DFT results

Calculations on a V_S⁰ center in stannite copper cadmium tin sulphide (S-rich) with r²SCAN yield a defect formation enthalpy ΔHf of 1.8 eV.
Calculations on Rb₂OsBr₂Cl₄ (Fmmm, #69) with r2SCAN+rVV10 yield an electron effective mass mn* (density of states) of 8.4 m₀, a 300 K effective density of conduction-band states NC of 6.1e+20 per cm³, an energy distance to the next-lowest conduction band with the same spin orientation of 0.01 eV, a valence-band hole effective mass of 2.2 m₀, a valence band DOS mass of 3.3 m₀ and an effective DOS Nv (T = 300 K) of 1.5e+20 per cm³.
Calculations on TiNb3Ga2 (Cmmm) with r²SCAN yield an interband imaginary permittivity ε″ at 3 eV of 20 and an interband imaginary permittivity ε″ at 5 eV of 9.8.
Calculations on NaMnInCl₆ (P4₂nm, #102) with r2SCAN+U+rVV10 yield a ΔHf of -1.6 eV per atom.
With r²SCAN, we obtain for La4PdSn3 (Pmm2) a ΔHf of -0.9 eV per atom.
With HSE, we obtain for InGeF₅ (C2/m, #12) a calculated lowest direct bandgap of 5.11 eV and a calculated E_gap with SO coupling of 4.01 eV.
Calculations on Ta₂CoNi₃ (R3̄m, #166) with HSE (remark: without LO-TO splitting) yield a highest-frequency Γ mode without LO–TO splitting of 410 cm^-1.
Calculations on ScMgZn₄ (F4̄3m, #216) with r²SCAN yield an average Bader volume of Sc of 12.7 Å³, an average Bader volume of Mg of 6.6 Å³ and an average Bader volume of Zn of 19.7 Å³.
Calculations on electrons in TbAsO4 (I41/amd) with HSE yield a 300 K Seebeck coefficient when doped to 1e+18 carriers per cubic centimeter of -390 μV/K, a 300 K Seebeck coefficient when doped to 1e+19 carriers per cubic centimeter of -200 μV/K and a 300 K Seebeck coefficient when doped to 1e+20 carriers per cubic centimeter of -62 μV/K.
With OFR2, we obtain for ScZrNi₂ (P4/mmm, #123) (at the lattice parameters of ScZrRu₂) a calculated band gap of 0.0 eV.
Calculations on Ca₆MgCd₃Ga₂ (I4mm, #107) with optB86b-vdW (remark: doubtful: it includes the strain energy of another functional's geometry) yield a ΔHf of -0.4 eV per atom.
Experimentally, Cd0.8Zn0.2Te (alloy, F-43m) has a band gap of 1.57 eV (300 K, optical transmission cut-on). Calculations on ordered Cd₀.₈Zn₀.₂Te (R3m, #160) with HSE yield a calculated band gap of 1.6 eV.
Calculations on SrCu₄TiO(PO₄)₄ (P42₁2, #90) with r2SCAN+U yield a formation energy relative to the convex hull of 0.0 meV atom⁻¹ and a ρ of 4.09 g/cm³.
With r2SCAN+rVV10, we obtain for a 2D sheet of molybdenum(VI) nitride trichloride (P1̄, #2) (2 layers thick) an energy of cleavage of 0.2 J m⁻².
With r²SCAN, we obtain for K₃Y₃RhO₈ (R3̄m, #166) an average QTAIM charge of K of 0.83 e, an average QTAIM charge of Y of 2.18 e, an average QTAIM charge of Rh of 1.53 e and an average QTAIM charge of O of -1.32 e.
Calculations on Sr₂NiIr₃As₄ (P4̄m2, #115) with r²SCAN yield an Ir–As nearest-neighbor distance of 2.47 Å, a Ni–As nearest-neighbor distance of 2.51 Å and a Sr–As nearest-neighbor distance of 3.25 Å.